PBEsol predicts that ZnNa4 (space group #139) has a lowest optical phonon at the zone centre (negative if imaginary) of 49.83 cm⁻¹.

HSE06 predicts that AlIn3GeSiAs4 (space group #8) has a calculated band gap of 1.06 eV.

vdW-DF-C09 gives Y2Ni4AlSi3 (space group P-4m2) (+1.6% biaxial strain in the (001) plane) (remark: doubtful) a density of states within about 0.2 eV of the Fermi level of 0.531 states/eV per atom.

r2SCAN with HSE06 band edges gives Sb_{Si} in NaSi (space group #15) (site (0.06, 0.2, 0.69), multiplicity 8, Wyckoff letter f) a zero phonon line (hole capture at charge 0) of 0.93 eV, a relaxation energy (hole capture at charge 0) of 0.73 eV, a mean phonon energy (hole capture at charge 0) of 18 meV, a lower bound on the Huang Rhys factor (hole capture at charge 0) of 40.5 and a classical barrier to nonradiative capture (hole capture at charge 0) of 0.01 eV.

r2SCAN gives WAlYO6 (space group #163) a hole mass (in the ab plane) of 4.6 m_e and a hole mass (along c) of 1.8 m_e.

r2SCAN predicts that C_{B} in GaRh5Mg2B2 (space group #127) (1 out of 8) has a substitution energy of 1.87 eV.

Experiment gives unstrained SrSeO4 (P21/c) a volume of 14.52 Å³/atom (diffraction). vdW-DF-cx predicts that SrSeO4 (space group #88) (biaxially strained by -0.75% in the (001) plane) has a volume of 14.0 Å³/atom.

r2SCAN with the gap of HSE06, with independent particles predicts that ZnCdTe2 (space group #122) has a film's extinction coefficient k at 365 nm of 0.72 and a film's refractive index n at 365 nm of 3.67.

PBEsol gives CsLiS (space group P-6m2) (remark: doubtful) a hole mass (harmonic mean over directions) of 1.408 m_e.

r2SCAN+U shifted to the HSE06 gap predicts that NiSrF4 (space group #140) has an onset of direct absorption at 1 per μm of 5.13 eV, a calculated onset above band gap of 0.19 eV, an onset of direct absorption at 10 per μm of 6.59 eV, a direct absorption at 589 nm of 0.00 per μm and an efficiency of an ideal solar cell 0.5 μm thick by direct absorption of 0.0 %.

r2SCAN predicts that Eu4N2HBr (space group #166) has a unscreened plasma energy of free electrons of 0.96 eV, a least unscreened plasma energy over polarisations of 0.39 eV, a lowest plasmon of 11.96 eV, a sunlight absorbed by an opaque piece of 76 %, a daylight through a 10 nm film of 77 % and a width of hyperbolic range of 0.00 eV.

r2SCAN predicts that Bi2Ca2O7 (space group #152) has a smallest cell that fits cubic LaAlO3(001) within 2% of 143 Å² and a strain at the best simple match to cubic LaAlO3(001) of 15 %.

r2SCAN gives MnTi6P2 (space group #189) a volume of 15.0 Å³/atom.

HSE06 + spin-orbit coupling gives Ni4TiZr2Sb4 (space group #121) a undoped Seebeck coefficient (600 K) of -7 μV/K and a undoped Seebeck coefficient (900 K) of -44 μV/K.

r2SCAN predicts that monoclinic La2SiO5 (10-1) (O termination above O and La) has a filled surface states above valence top of 0.61 eV and a tensile surface stress averaged over directions of 0.4 N/m.

r2SCAN predicts that RhAcSi3 (110) (space group #65) has a surface energy of 0.98 J/m2.